Computed values

compound, symmetry, case, functional, result, measured
Hf3SeS5, R3, -, evGW0@r2SCAN, theoretical Eg^dir 2.672 eV, "Hf3SeS5 (alloy, P-3m1): band gap = 1.73 eV (300 K, optical absorption edge)"
DyPaMoO6, #102, -, r2SCAN shifted to the HSE06 gap, RI (long-wavelength limit) 2.24; high-frequency dielectric constant 5.00; RI at 589 nm 2.39; long-wavelength birefringence 0.163; optical birefringence at 589 nm 0.024; direct optical absorption onset E_onset at 1 μm⁻¹ 1.83 eV, -
BaGa4Te7, #31, temperature: 300, Boltzmann equation in r2SCAN, "r2SCAN BTE lattice thermal conductivity at room temperature, averaged over x, y and z 0.58 W m-1 K-1; smallest principal value of the lattice thermal conductivity tensor at room temperature from the Boltzmann transport equation with r²SCAN 0.38 W m-1 K-1; ratio of maximum to minimum directional lattice thermal conductivity at room temperature from the Boltzmann transport equation with the r2SCAN functional 1.87; r2SCAN average phonon linewidth-to-frequency ratio at room temperature 2.2 %; wave-like tunneling fraction of the lattice thermal conductivity at room temperature calculated with r2SCAN 19 %", -
C6H10BrNPbS2, #2, -, HSE06+D3, theoretical VBM–CBM gap 4.08 eV, -
trigonal CaSb2O6(10-11) on top of TiO2(101) [P42/mnm], -, -, r2SCAN+rVV10 with HSE06 band edges, ΔEv (CaSb2O6 relative to TiO2) -1.27 eV; ΔEc (CaSb2O6 relative to TiO2) 0.155 eV, -
Tl2Ga2AlAs5, R3m, -, r2SCAN+SOC, formation enthalpy -0.25 eV atom⁻¹, -
La4GeN2, #63, -, r2SCAN, La–N nearest-neighbor distance 2.38 Å; La–Ge nearest-neighbor distance 2.98 Å, -
Ti4Ta2Ge5, Ibam, -, r2SCAN, volume per atom 16.2 Å^3/atom, -
Zr3RhAl3Ge2, P-62m, -, r2SCAN, "ħω_p (intraband, unscreened) 2.68 eV; smallest principal Drude plasma energy ħω_p 1.87 eV; lowest plasmon excitation energy 17.31 eV; solar absorptance of an opaque sample 47 %; daylight transmission at 10 nm thickness 23 %; hyperbolic window width 0.00 eV", -
ZnBeTe2, I-42d, -, HSE06, theoretical VBM–CBM gap 2.81 eV, -
cubic TbHg(110)/hexagonal ZnO(11-20) interface, -, -, r2SCAN+rVV10, shortest interatomic distance across the interface 2.13 Å; interfacial dipole energy -0.853 eV, -
Sr3Au2In9, #71, -, r2SCAN, Sr 4d partial density of states at the Fermi level per eV per Sr atom 0.36; Au 5d partial density of states at the Fermi level per eV per Au atom 0.075; In 5s partial density of states at the Fermi level per eV per In atom 0.066; In 5p partial density of states at the Fermi level per eV per In atom 0.24, -
MgCdSi2As4, #82, -, r2SCAN, maximum longitudinal piezoelectric coefficient e33* 0.11 C/m2; largest longitudinal piezoelectric charge coefficient 1.3 pC/N; largest shear component of the piezoelectric strain tensor 2.4 pC/N; hydrostatic d coefficient magnitude 0.0 pC/N; longitudinal g_max 11.7 mV m/N; maximum piezoelectric coupling k² for the thickness mode 0.1 %, -
K3LaSb2O6, #164, -, r2SCAN shifted to the HSE06 gap, RI (long-wavelength limit) 1.85; high-frequency dielectric constant 3.42; RI at 589 nm 1.90; long-wavelength birefringence 0.073; optical birefringence at 589 nm 0.093; Abbe number 21, -
columbite-type ZnV2O6, -, vacant vanadium site, r2SCAN with HSE06 band edges, emission linewidth at room temperature for hole capture by the -1 charge state 0.62 eV, -
double perovskite Sr2LuIrO6, -, -, r2SCAN, density of states at the Fermi energy including spin-orbit interaction 0.24 per eV per atom, -